{"compound": "B2 TiRu", "space_group": "Pm-3m", "system": "+6.75% shear strain between [001] and [110]", "method": "DFT-HSE06", "remark": "without LO-TO splitting", "highest-frequency Γ mode without LO–TO splitting [1/cm]": 253}
{"compound": "monoclinic Ba2CuSi2O7", "method": "DFT-r2SCAN", "remark": "has imaginary modes; without LO-TO splitting", "highest-frequency Γ mode without LO–TO splitting [1/cm]": 1000}
{"compound": "3R-MoSeS", "space_group": "R3m", "method": "r2SCAN+rVV10", "remark": "without LO-TO splitting", "highest-frequency Γ mode without LO–TO splitting [1/cm]": 440, "experiment": "MoSeS (Janus 2H-type monolayer, P3m1): highest zone-centre phonon = 444 cm⁻¹ (monolayer, 10 K, Raman)"}
{"compound": "Nb2Pt", "space_group": "I4/mcm, No. 140", "method": "DFT-PBEsol", "remark": "without LO-TO splitting", "highest-frequency Γ mode without LO–TO splitting [1/cm]": 268}
{"compound": "La3(TeO6)(BO3)", "space_group": "P63", "method": "DFT-r2SCAN", "remark": "without LO-TO splitting", "highest-frequency Γ mode without LO–TO splitting [1/cm]": 1302}
{"compound": "ordered Sn0.5Ge0.2Si0.3", "space_group": "R3m, No. 160", "method": "PET-OMAD-S (machine-learned potential)", "remark": "without LO-TO splitting", "highest-frequency Γ mode without LO–TO splitting [1/cm]": 375}
{"compound": "ordered CdS0.5Se0.5", "space_group": "Pmm2, No. 25", "method": "DFT-r2SCAN", "remark": "without LO-TO splitting", "highest-frequency Γ mode without LO–TO splitting [1/cm]": 279}
{"compound": "In2PbCl2Br2", "space_group": "C2/m", "method": "rVV10", "remark": "without LO-TO splitting", "highest-frequency Γ mode without LO–TO splitting [1/cm]": 192}
{"compound": "CaLiSn", "space_group": "I4/mmm, No. 139", "method": "DFT-r2SCAN", "remark": "without LO-TO splitting", "highest-frequency Γ mode without LO–TO splitting [1/cm]": 393}
{"compound": "LaMn2In2B", "space_group": "P4/mmm, No. 123", "method": "PET-OMat-S (machine-learned potential)", "remark": "without LO-TO splitting", "highest-frequency Γ mode without LO–TO splitting [1/cm]": 511}
{"compound": "LuMo2Si2", "space_group": "I4/mmm, No. 139", "method": "DFT-PBEsol", "remark": "without LO-TO splitting", "highest-frequency Γ mode without LO–TO splitting [1/cm]": 488}
{"compound": "K2UO4", "space_group": "I4/mmm, No. 139", "system": "+3% biaxial strain in (100), no Poisson relaxation", "method": "DFT-PBEsol", "remark": "without LO-TO splitting", "highest-frequency Γ mode without LO–TO splitting [1/cm]": 674}
{"compound": "Mg2FeO4", "space_group": "Cmmm, No. 65", "method": "r2SCAN+U", "remark": "without LO-TO splitting", "highest-frequency Γ mode without LO–TO splitting [1/cm]": 628}
{"compound": "Na4MgGe2Se6", "space_group": "C2, No. 5", "method": "DFT-r2SCAN", "remark": "without LO-TO splitting", "highest-frequency Γ mode without LO–TO splitting [1/cm]": 321}
{"compound": "Co3CuN", "space_group": "Pm-3m, No. 221", "method": "DFT-r2SCAN", "remark": "without LO-TO splitting", "highest-frequency Γ mode without LO–TO splitting [1/cm]": 672}
{"compound": "ordered Sr2NCl0.5I0.5", "space_group": "R-3m, No. 166", "method": "PET-OMat-S (machine-learned potential)", "remark": "without LO-TO splitting", "highest-frequency Γ mode without LO–TO splitting [1/cm]": 410}